First-principles data

Formula & Symmetry & Case & measured & Theory & Remark & Result \\
\hline
(10$\bar{1}$0)-oriented Na$_{2}$LiF$_{3}$ surface & P$\bar{3}$m1, #164 & 5.5 Å film & - & HSE06@PBE & - & calculated minimum vertical band gap 7.873 eV \\
RbScO$_{2}$ & P6$_{3}$/mmc, #194 & - & - & r2SCAN & - & low-frequency dielectric constant 16.7 \\
zircon-type lutetium vanadate & - & - & band gap = 3.8 eV (single crystal) & r2SCAN & - & calculated VBM–CBM gap 3.26 eV \\
InCrSe$_{3}$ & R3m, #160 & - & - & r2SCAN+rVV10 & - & volumetric mass density 5.86 g/cm^3; cohesive energy E$_{c}$ 3.58 eV/atom; electronic DOS g(E$_{F}$) 0.068 per eV per atom \\
HfZrCN & P3m1, #156 & 3 + 3 superlattice & - & r2SCAN & doubtful: it includes the strain energy of another functional's geometry & E$_{form}$ -1.42 eV/atom \\
dolomite CaMgC$_{2}$O$_{6}$ & R$\bar{3}$, #148 & at 3 GPa & CaMgC2O6 (dolomite, R-3) at ambient pressure: thermal conductivity = 5.5 W/(m K) (polycrystal, 298 K, average over crystal orientations), thermal conductivity = 4.7 W/(m K) (single crystal, in the basal plane, 298 K), thermal conductivity = 4.3 W/(m K) (single crystal, along c, 298 K) & PBEsol & - & minimum optical phonon frequency ω$_{min}$ at the Γ point (imaginary modes negative) 143.6 cm-1; orientation-averaged phonon thermal conductivity at 300 K 7.441 W/(m·K); in-plane (⊥ c) lattice thermal conductivity at 300 K 7.920 W/(m·K); κ$_{L}$,c(300 K) 6.482 W/(m·K); average lattice thermal conductivity of the isotopically pure crystal at 300 K 7.484 W/(m·K) \\
ThPt$_{6}$B$_{2}$ & P$\bar{6}$m2, #187 & - & - & r2SCAN & - & volumetric mass density 15.61 g/cm^3; E$_{compound}$ − E$_{competing}$ phases 95 meV/atom; cohesive energy E$_{c}$ 6.49 eV/atom; electronic DOS g(E$_{F}$) 0.25 per eV per atom \\
LaPtGe$_{2}$ & Cmcm, #63 & - & - & r2SCAN & - & volumetric mass density 9.39 g/cm^3; E$_{compound}$ − E$_{competing}$ phases -27 meV/atom; cohesive energy E$_{c}$ 5.35 eV/atom; electronic DOS g(E$_{F}$) 0.33 per eV per atom \\
HgTa$_{2}$O$_{6}$ & P$\bar{3}$1m, #162 & - & - & r2SCAN+rVV10 & - & E$_{form}$ -2.50 eV/atom \\
Ir$_{2}$ErSi & I4$_{1}$/amd & NM calculation & - & PBE & - & elastic shear modulus 63 GPa; Young's modulus 170 GPa \\
ZrCo$_{3}$B$_{2}$ & P6/mmm, #191 & no spin & ZrCo3B2 (P6/mmm): volume = 10.39 Å³/atom (diffraction) & r2SCAN & - & volume 10.1 Å^3/atom \\
LaLuS$_{3}$ & Cmcm, #63 & - & - & r2SCAN+rVV10 & - & total magnetic moment per atom 0.00 μB per atom \\
Nb & Im-3m & - & volume = 17.98 Å³/atom (diffraction) & PBE & - & volume 18.1 Å^3/atom \\
SrS$_{4}$O$_{13}$ & C2/c, #15 & - & - & r2SCAN & - & electronic dielectric constant 2.37 \\
TaSeS & P$\bar{3}$m1, #164 & - & - & r2SCAN+rVV10 & - & E$_{form}$ -1.07 eV/atom \\
Li$_{2}$AuPS$_{4}$ & C2, #5 & - & - & r2SCAN & - & high-frequency dielectric constant ε$_{∞}$ (r2SCAN) 5.01 \\
Ti$_{2}$Ag & I4/mmm, #139 & +3% biaxial strain in the (001) plane, other dimensions held & - & PBEsol & - & electron-phonon resistivity at 300 K 23.9 μΩ-cm \\
Y2ZnN2S & R-3m & - & - & PBEsol & - & volume 17.7 Å^3/atom \\
rock-salt magnesium monoxide & - & - & band gap = 7.7 eV (rock salt) & GW (G0W0@PBE) & - & calculated VBM–CBM gap 7.16 eV \\
K2NbO3(OH) & P21 & - & - & r2SCAN & - & low-frequency dielectric constant 71.2 \\
MoP & I41md & on the lattice of TaP & - & PET-OMAD-S (machine-learned potential) & - & minimum optical phonon frequency ω$_{min}$ at the Γ point (imaginary modes negative) 127.0 cm-1 \\
Ta$_{3}$SI$_{7}$ & P$\bar{3}$m1, #164 & - & - & r2SCAN+rVV10 & - & volumetric mass density 7.20 g/cm^3; E$_{compound}$ − E$_{competing}$ phases 12 meV/atom; cohesive energy E$_{c}$ 4.12 eV/atom \\
marcasite ferrous disulfide & Pnnm, #58 & - & a = 4.447, b = 5.429, c = 3.385 Å (marcasite, single crystal, 160 K, Pnnm setting, single-crystal X-ray diffraction, on the paper's own axes), density = 4.88 g/cm³ (marcasite) & PBEsol & - & cell length a 4.370 Å; b 5.338 Å; c-axis lattice parameter 3.346 Å; volumetric mass density 5.103 g/cm^3; average nearest-neighbor distance ⟨d$_{NN}$⟩ 2.195 Å; shortest Fe–neighbor distance in the first coordination shell 2.195 Å \\
MgCoFe$_{4}$O$_{8}$ & F$\bar{4}$3m, #216 & - & - & r2SCAN+U & - & volumetric mass density 4.76 g/cm^3; E$_{compound}$ − E$_{competing}$ phases 25 meV/atom \\
Ba$_{2}$CaN$_{2}$ & I4/mmm, #139 & - & - & PBE+D4 & - & volume 25.4 Å^3/atom \\
Ba$_{3}$TiS$_{5}$ & I4/mcm, #140 & point defect V$_{S}$ (q = 0) & - & r2SCAN+rVV10 & - & vacancy formation energy of the most electronegative element 3.23 eV; total magnetic moment difference (cell with one vacancy minus perfect cell) 0.96 μ_B \\
Y$_{2}$Sc$_{3}$Pt$_{2}$ & C2/c, #15 & - & - & r2SCAN & - & E$_{form}$ -0.85 eV/atom \\
Ti3B2N2 & R-3m & - & - & PBE & - & E$_{form}$ -1.41 eV/atom \\
Zr3Si & Pm-3m & - & Zr3Si (Ti3P type, P42/n): band gap = 0 eV (a metal, no gap) & LDA (VWN) & - & calculated VBM–CBM gap 0.00 eV \\
Cs2V4O11 & C2/m & no spin & - & r2SCAN+U & - & volume 26.2 Å^3/atom \\
AcZn$_{3}$N$_{3}$ & P6$_{3}$/m, #176 & - & - & a calculation of effective masses (r2SCAN on HSE06's structure, without spin-orbit coupling) & - & effective hole mass m$_{h}$* along the direction of smallest mass 0.15 m_e; largest principal effective mass of holes 1.23 m_e; vertical energy spacing from the valence band edge to the next band below 1.12 eV; minimum energy separation to the next conduction band for states near the CBM 0.88 eV; closest approach in energy of the top valence band to the next lower band around the VBM 0.90 eV; larger of the average electron and hole effective masses in r2SCAN 0.37 m_e \\
BaZn$_{3}$SnN$_{4}$ & Cm, #8 & - & - & r2SCAN & - & E$_{compound}$ − E$_{competing}$ phases 27 meV/atom \\